Computed values

| Compound | Symmetry | Functional | Remark | Result | experiment |
|---|---|---|---|---|---|
| monoclinic CsBiC₂O₆ | C2/c, No. 15 | DFT (r2SCAN) | - | energy above hull 12 meV/atom; cohesive energy 5.12 eV/atom; density 4.88 g/cm³; formation energy with spin-orbit coupling -1.542 eV/atom | - |
| CsPuGeTe3 | P21/m | r²SCAN+rVV10 | - | energy above hull 36 meV/atom; cohesive energy 3.65 eV/atom; density 5.84 g/cm³; formation energy with spin-orbit coupling -0.958 eV/atom | - |
| monoclinic FeOSe | P2₁/c, No. 14 | DFT (r2SCAN) | - | energy above hull 460 meV/atom; cohesive energy 3.93 eV/atom; density 5.87 g/cm³ | - |
| rhombohedral scandium sesquiselenide | R3̄c, No. 167 | DFT (r2SCAN) | - | energy above hull 46 meV/atom; cohesive energy 5.05 eV/atom; density 4.47 g/cm³ | Sc2Se3 (Fddd): cohesive energy 4.91 eV per atom (heats of formation); Sc2Se3 (Sc2S3 type, orthorhombic, Fddd): density 4.55 g/cm³ (298 K) |
| monoclinic LuLi₃I₆ | C2, No. 5 | r²SCAN+rVV10 | - | energy above hull 2 meV/atom; cohesive energy 3.25 eV/atom; density 4.92 g/cm³; formation energy with spin-orbit coupling -1.415 eV/atom | - |
| Li3NbO4 | I-43m | DFT (r2SCAN) | - | energy above hull 0.0 meV/atom; cohesive energy 5.44 eV/atom; density 3.99 g/cm³ | - |
| monoclinic ZnNa₂PH | P2₁/m, No. 11 | DFT (r2SCAN) | - | energy above hull 17 meV/atom; cohesive energy 2.30 eV/atom; density 2.81 g/cm³ | - |
| Ba3Sn2O7 | I4/mmm | DFT (r2SCAN) | - | energy above hull 0.0 meV/atom; cohesive energy 5.26 eV/atom; density 6.81 g/cm³; formation energy with spin-orbit coupling -2.548 eV/atom | - |
| monoclinic AuLaS₂ | P2₁/m, No. 11 | r²SCAN+rVV10 | - | energy above hull 140 meV/atom; cohesive energy 5.05 eV/atom; density 6.01 g/cm³; formation energy with spin-orbit coupling -1.490 eV/atom | - |
| orthorhombic GaEr₃S₆ | Cmc2₁, No. 36 | DFT (r2SCAN) | 4f levels left out | energy above hull 0.0 meV/atom; density 5.71 g/cm³ | density 5.83 g/cm³ (orthorhombic, X-ray density) |
| monoclinic Zr₃Cs₄Se₁₄ | C2/c, No. 15 | r²SCAN+rVV10 | - | energy above hull 0.0 meV/atom; cohesive energy 4.04 eV/atom; density 4.73 g/cm³ | - |
| monoclinic C₆H₁₄CuN₂O₅ | C2/c, No. 15 | r²SCAN+rVV10 | - | energy above hull 103 meV/atom; cohesive energy 4.37 eV/atom; density 1.87 g/cm³ | - |
| Au(BF4)F | P4/n | DFT (r2SCAN) | - | energy above hull 34 meV/atom; cohesive energy 4.12 eV/atom; density 5.50 g/cm³; formation energy with spin-orbit coupling -2.128 eV/atom | - |
| langbeinite-type W₃Mg₂Cs₂O₁₂ | - | DFT (r2SCAN) | - | energy above hull 0.0 meV/atom; cohesive energy 5.86 eV/atom; density 5.41 g/cm³; formation energy with spin-orbit coupling -2.547 eV/atom | - |
| triclinic Ni₂CuAsO₆ | P1, No. 1 | r²SCAN+U | - | energy above hull 70 meV/atom; density 6.09 g/cm³ | - |
| tetragonal CoCu₂K₃F₉ | P4/mmm, No. 123 | r²SCAN+U | - | energy above hull 19 meV/atom; density 3.98 g/cm³ | - |
| triclinic Cu₂Li₂F₅ | P1̄, No. 2 | r²SCAN+U | - | energy above hull 104 meV/atom; density 4.22 g/cm³ | - |
| C30H24N4 | P-1 | r²SCAN+rVV10 | - | energy above hull 194 meV/atom; cohesive energy 5.26 eV/atom; density 1.37 g/cm³ | - |
| tetragonal NbFeMg₃₀O₃₂ | P4/mmm, No. 123 | r²SCAN+U | - | energy above hull 70 meV/atom; density 3.82 g/cm³ | - |
| Cs2PaS3 | Cmcm | r²SCAN+rVV10 | - | energy above hull 62 meV/atom; cohesive energy 4.63 eV/atom; density 4.44 g/cm³; formation energy with spin-orbit coupling -1.687 eV/atom | - |
| tetragonal Cu₂GdLaO₂Se₂ | P4mm, No. 99 | DFT (r2SCAN) | - | energy above hull 7 meV/atom; cohesive energy 5.49 eV/atom; density 7.31 g/cm³ | - |
| orthorhombic SrTl₂SiO₄ | Pmn2₁, No. 31 | r²SCAN+rVV10 | - | energy above hull 89 meV/atom; cohesive energy 5.11 eV/atom; density 6.48 g/cm³; formation energy with spin-orbit coupling -2.218 eV/atom | - |
| Na2PSeS2 | C2/m | DFT (r2SCAN) | - | energy above hull 0.0 meV/atom; cohesive energy 3.29 eV/atom; density 2.58 g/cm³ | - |
| monoclinic rubidium tetrabromoaurate(III) | P2₁/c, No. 14 | r²SCAN+rVV10 | - | energy above hull 0.0 meV/atom; cohesive energy 2.62 eV/atom; density 5.11 g/cm³; formation energy with spin-orbit coupling -0.856 eV/atom | formation enthalpy -497.5 kJ/mol (isoperibol solution calorimetry); RbAuBr4 (phase not stated): density 4.92 g/cm³ (pycnometry) |
| triclinic C₁₆H₁₃N₃O₂ | P1̄, No. 2 | r²SCAN+rVV10 | - | energy above hull 323 meV/atom; cohesive energy 5.11 eV/atom; density 1.45 g/cm³ | - |
| Cs3PbPu2O9 | Cm | DFT (r2SCAN) | - | energy above hull 47 meV/atom; cohesive energy 4.70 eV/atom; density 7.32 g/cm³; formation energy with spin-orbit coupling -2.279 eV/atom | - |
| monoclinic Os₂HgF₁₁ | C2/m, No. 12 | DFT (r2SCAN) | - | energy above hull 32 meV/atom; cohesive energy 3.71 eV/atom; density 5.69 g/cm³; formation energy with spin-orbit coupling -1.827 eV/atom | - |
| monoclinic OsRbCs₂O₄ | C2, No. 5 | DFT (r2SCAN) | - | energy above hull 6 meV/atom; cohesive energy 4.19 eV/atom; density 5.63 g/cm³; formation energy with spin-orbit coupling -1.495 eV/atom | - |
| IrAsTe | P213 | DFT (r2SCAN) | - | energy above hull 0.0 meV/atom; cohesive energy 4.59 eV/atom; density 10.98 g/cm³; formation energy with spin-orbit coupling -0.486 eV/atom | IrAsTe (pyrite type, Pa-3): density 11.19 g/cm³ (298 K, X-ray density) |
| trigonal Ca₂SrRb₃Cl₉ | P3̄m1, No. 164 | r²SCAN+rVV10 | - | energy above hull 48 meV/atom; cohesive energy 3.99 eV/atom; density 2.58 g/cm³ | - |
| monoclinic SmCsP₄O₁₂ | P2₁/c, No. 14 | DFT (r2SCAN) | 4f levels left out | energy above hull 0.0 meV/atom; density 3.95 g/cm³ | - |
| monoclinic CdAgAsTe₃ | Cc, No. 9 | r²SCAN+rVV10 | - | energy above hull 31 meV/atom; cohesive energy 2.68 eV/atom; density 6.38 g/cm³; formation energy with spin-orbit coupling -0.159 eV/atom | - |